compound & space group & case & lab value & theory & remark & result \\
\hline
Ga3InSb4 & R3m & - & - & r2SCAN meta-GGA & - & lowest zone-centre optic mode frequency (negative when imaginary) 32.94 cm-1 \\
CeKCl5 & C2/c & - & - & r2SCAN+rVV10 & - & average Bader charge of K 0.89 e; average Bader charge of Ce 2.20 e; average Bader charge of Cl -0.62 e \\
Ga4PAsSb2 & I-4 & Te(P), 1 of 4 replaced & - & r2SCAN meta-GGA & - & unit-cell edge length a 5.925 Å; cell parameter along the c axis 11.75 Å; ⟨d⟩ from the doped site to its 4 NNs 2.709 Å; ΔV/V (per-atom volumes) 3.687 % \\
W2MnYO8 & P1 & - & - & r2SCAN+U & - & yttrium electric field gradient (V_zz) 7.02 ×10²¹ V/m²; EFG asymmetry parameter η at the Y site 0.26; manganese electric field gradient (V_zz) 5.85 ×10²¹ V/m²; EFG asymmetry parameter η at the Mn site 0.93; size of the Mn NMR quadrupolar coupling C_Q 46.7 MHz; highest Mn NQR frequency 12.5 MHz \\
F-43m BeTe(110) on P-4m2 AlInAs2(100) [zincblende (110)], fit 3 & - & - & - & r2SCAN+rVV10 with dielectric-dependent hybrid r2SCAN band edges & this method missed its lab check & valence band offset (film relative to the substrate) -0.38 eV; conduction band offset (film relative to the substrate) 0.75 eV \\
Sr5Bi3N & I4/mcm & - & - & r2SCAN+rVV10 & - & E above hull 42 meV per atom; energy of cohesion 3.50 eV per atom; ρ 5.95 g/cm3; formation energy with SOC -1.026 eV per atom \\
InNi2La & Pmma & (1 0 0) face, Ni termination above LaNiIn & - & r2SCAN meta-GGA & - & work function 3.7 eV \\
fluorite-type In2Au & - & - & - & r2SCAN meta-GGA & - & average on-site harmonic force constant for gold 93 N/m; average on-site harmonic force constant for indium 77 N/m \\
HgBaGeSe4 & Ama2 & - & band gap = 2.49 eV (powder) & r2SCAN+rVV10 & - & theoretical lowest direct bandgap including spin-orbit interaction 1.52 eV \\
AlGaTa4C2 & P-6m2 & - & - & DFT (PBEsol) & - & lowest zone-centre optic mode frequency (negative when imaginary) 63.47 cm-1; phonon resistivity ρ_ph perpendicular to c at T = 300 K 11.76 μΩ·cm; phonon-limited electrical resistivity ρ_c at 300 K 59.31 μΩ·cm; dimensionless electron–phonon coupling λ_el-ph 0.375; electron mean free path at 300 K 8.730 nm \\
Zr3SrO4F6 & Fm-3m & - & - & r2SCAN meta-GGA & - & high-frequency dielectric constant 3.45; ionic permittivity 13.3; optical index n 1.86; birefringence 0.000; below-bandgap Fresnel reflectance 0.090; optical polarizability 17.5 Å³ per formula unit \\
Al10Rh2Sr & Cmcm & - & - & r2SCAN meta-GGA & - & modulus of rigidity 77 GPa; elastic modulus 188 GPa \\
Ga3CoZr2 & P63/mmc & - & - & r2SCAN meta-GGA & - & unscreened free-electron (Drude) plasma energy 2.63 eV; energy of the lowest plasmon mode 16.62 eV; percentage of solar radiation absorbed by an opaque slab 47 %; visible light transmittance of a 10 nm film 24 %; spectral width of the indefinite-permittivity range 0.00 eV; absorptive part ε_2 of the interband dielectric function averaged from 800 to 2500 nm 37 \\
Zn2PdZr2 & P4/mbm & - & - & r2SCAN meta-GGA & - & reflectance at 450 nm 46 %; reflectance at 550 nm 52 %; reflectance at 633 nm 56 %; reflectance at 650 nm 55 % \\
CuCrO2 & R-3m & - & band gap = 3.2 eV & HSEsol & - & theoretical electronic band gap 3.3 eV \\
Am2RaK2O7 & I4/mmm & - & - & r2SCAN meta-GGA & - & E above hull 0.0 meV per atom; energy of cohesion 4.82 eV per atom; ρ 7.27 g/cm3; formation energy with SOC -2.620 eV per atom \\
HgBaSe2 & Cmc21 & (1 3 0) face & - & r2SCAN+rVV10 & - & E_vac − E_VBM 4.8 eV \\
BeKP3O9 & P212121 & - & - & r2SCAN meta-GGA & - & specific heat capacity at constant volume c_V (T = 298 K) 0.750 J/(g K) \\
Cs5BaI8 & I-4 & - & - & r2SCAN+rVV10 & - & volume 49 Å³/atom \\
NbSiSe & P4/nmm & sheet, 1 layer & - & rVV10 & - & heat of formation -0.5 eV per atom \\
InTi2Sc & Cmcm & - & - & r2SCAN meta-GGA & - & Sc 3d PDOS at E_F (states/eV/Sc atom) 0.53; Ti 3d PDOS at E_F (states/eV/Ti atom) 0.57; In 5s PDOS at E_F (states/eV/In atom) 0.004; In 5p PDOS at E_F (states/eV/In atom) 0.12 \\
SnGa3Pd & P21/m & - & - & r2SCAN meta-GGA & - & real part of the dielectric function at 633 nm -25; imaginary part of the dielectric function at 633 nm 38 \\
IrIn6O12 & R-3 & - & - & r2SCAN meta-GGA & - & average on-site harmonic force constant for indium 244 N/m; average on-site harmonic force constant for iridium 697 N/m; average on-site harmonic force constant for oxygen 199 N/m \\
clinoenstatite (MgSiO3) & P21/c & at 600 K & - & r2SCAN meta-GGA & - & phononic part of the thermal conductivity 4.8 W/m-K; isotopically pure lattice thermal conductivity 4.8 W/m-K; lattice thermal conductivity of a polycrystal with 100 nm grains 4.0 W/m-K; phonon thermal diffusivity D_ph 1.4 mm²/s; isochoric volumetric heat capacity 3.47 MJ/(m³ K); heat-capacity-weighted anharmonic phonon linewidth as a percentage of frequency 2.4 \\